Sc2W5B7 in Cmcm by r²SCAN → elastic shear modulus 223 GPa, Young's modulus E 532 GPa
InAl7N8 in Cm, N antisite on the In site (N_In) by r2SCAN with HSE06 band edges → zero-phonon line for hole capture in charge state 0 2.43 eV, reorganisation energy λ for hole capture by a centre of charge 0 0.80 eV, mean phonon energy ħω for hole capture at q = 0 62 meV, lower bound on the electron–phonon coupling strength (Huang–Rhys S) for hole capture at defect charge 0 12.8, crossing-point barrier for nonradiative multiphonon hole capture by the center in charge state 0 0.84 eV, PL band maximum ħω_max for radiative capture of a VBM hole in charge state 0 1.63 eV
TbFe2B2 in I4/mmm by r2SCAN+DMFT at 600 K with a fixed double counting, paramagnetic, from the conductivity under 0.5 eV → ħω_p (DMFT, σ(ω) integrated from 0 to 0.5 eV) 4.23 eV
LaCuZnAs2 in P3m1 by r2SCAN shifted to the HSE06 gap → theoretical excess of the optical onset over the energy gap 0.76 eV, optical absorption edge at 10 μm⁻¹ (direct transitions only) 1.57 eV, direct optical absorption coefficient α at λ = 589 nm 46 per μm, ideal PCE at 0.5 μm absorber thickness (direct transitions only) 7.2 %
Ta2W2B in Cmcm by r²SCAN → bulk modulus 284 GPa
junction between In0.0625Al0.6875Ga0.25N and AlN, strained to AlN (0001) by HSE06 + SOC (remark: this method failed a lab check: barrier for holes) → valence band discontinuity ΔEv (positive if higher in In0.0625Al0.6875Ga0.25N) 0.477 eV
LaYPd2As2 (10-12) in P-3m1, outermost layer As, subsurface Pd by r²SCAN → direction-averaged surface stress (tensile positive) 1.3 N/m
ScNbC2 in P63/mmc by r²SCAN → N(EF) 0.16 per eV per atom
GaAlP2 in P3m1 by PET-OMAD-S (machine-learned potential) → V/N 20.3 Å3/atom
Ag2SeO4 in Fddd, Ag 3d core level, reference: silver, in space group 225 by r²SCAN → binding energy relative to the valence band maximum 366.81 eV, core-electron binding energy shift (ΔCEBE) -1.49 eV, initial-state contribution to the core-level shift -3.27 eV, screening correction to the initial-state core-level shift 1.77 eV
Hf2Si3As (010) in Cmcm by the study of adsorption in HSE06+D4 (starting from r2SCAN's structures) → H adsorption energy (HSE06+D4) -0.53 eV, HSE06-D4 adsorption energy of OH 0.09 eV, hydrogen adsorption energy minus OH adsorption energy from HSE06 with the D4 dispersion correction -0.62 eV
Y2ScGe2 in P4/mbm by PBEsol → V/N 22.2 Å3/atom
YCoB2O6 in P21/c by r2SCAN+U → heat of formation -2.63 eV atom⁻¹
sodium gallate (NaGaO2) in R-3m by r2SCAN shifted to the HSE06 gap → index of refraction at 589 nm for light polarized perpendicular to the c-axis 1.83, c-axis refractive index at 589 nm 1.75
C12H6O2Br4 in C2 by r2SCAN+rVV10 → B/G 1.98, compressional wave velocity 3.13 km/s, shear wave velocity 1.72 km/s, average sound speed v_avg 1.92 km/s, T_Debye 240 K, minimum lattice thermal conductivity κ_min 0.65 W m-1 K-1
In3TiSn2O6 in C2/c by HSE06 (remark: doubtful: it includes the strain energy of another functional's geometry) → heat of formation -1.37 eV atom⁻¹
ScSbS3 in P21/m, at 600 K by r2SCAN+rVV10 → median vg (heat carriers, highest-κ direction) 2.0 km/s, median phonon scattering time for heat-carrying modes in the direction of best heat conduction 7.4 ps
Mn5Co6Ge in P-3m1 by r²SCAN → V/N 11.5 Å3/atom
HfGe3Zr4N2 in Fmmm by r²SCAN → theoretical bandgap energy 0.00 eV
KMnCl3 in Pnma by r2SCAN+U and HSE06 → frequency of the most intense IR-active phonon 133 cm-1, IR intensity of the most intense mode 126 km/mol, total infrared intensity 920 km/mol, highest longitudinal-optic (LO) polar mode frequency 284 cm-1
BaFeO4 in Pnma by r2SCAN+U → V/N 15.2 Å3/atom [observed: volume = 15.08 Å³/atom (diffraction)]
LaMgGa in P-62m by r²SCAN → V/N 25.6 Å3/atom [observed: volume = 25.56 Å³/atom (diffraction)]
AcAlH6 in R-3m by r²SCAN → effective mass of holes in the a–b plane 0.78 m0, mh* along c 0.99 m0
Pt5Ag in P4/mmm by PBEsol → V/N 15.3 Å3/atom
CsCl-type MgRh (110), outermost layer MgRh, subsurface MgRh by r²SCAN → Rh surface-atom displacement along the outward normal, referenced to the slab center -0.12 Å, Mg surface-atom displacement along the outward normal, referenced to the slab center 0.07 Å
NbWMn4 in P-3m1 by r²SCAN (remark: metallic, and in good metals electrons carry most of the heat) → B/G 1.13, compressional wave velocity 5.20 km/s, shear wave velocity 3.31 km/s, average sound speed v_avg 3.64 km/s, T_Debye 449 K, minimum lattice thermal conductivity κ_min 1.1 W m-1 K-1
Sc4SnB2Se in P-6m2 by r2SCAN+SOC → theoretical bandgap energy 0.00 eV
Hg9Cd9Zn2Te4S16 in P2 by HSE06 → theoretical bandgap energy 1.07 eV
Mg2FeF6 in P42/mnm by r2SCAN+U shifted to the HSE06 gap → long-wavelength limit of the optical refractive index n∞ 1.44, high-frequency dielectric constant 2.06, real part of the complex refractive index at 589 nm 1.44, double refraction at long wavelengths 0.014, birefringence Δn at 589 nm 0.014, Abbe number Vd 93
Li6Br5Cl in C2/m by r²SCAN → Vzz at the Cl nucleus 0.111 ×10²¹ V/m², electric field gradient asymmetry η at the chlorine nucleus 0.37, magnitude of the Cl quadrupole coupling constant 0.220 MHz, highest-frequency Cl NQR line 0.112 MHz
Ag3CrO4Cl in P4/nmm by r²SCAN → NN Cr–O separation 1.66 Å, NN Ag–O separation 2.38 Å, NN Ag–Cl separation 2.52 Å
Cs2PtO2 in I4/mmm by r2SCAN+rVV10 → AFM–PM transition temperature TN 3.6 K, magnetic ordering temperature in the mean-field approximation 8.7 K, Weiss constant θ -13 K, magnon bandwidth 2.9 meV, maximum magnon velocity 1.9 km/s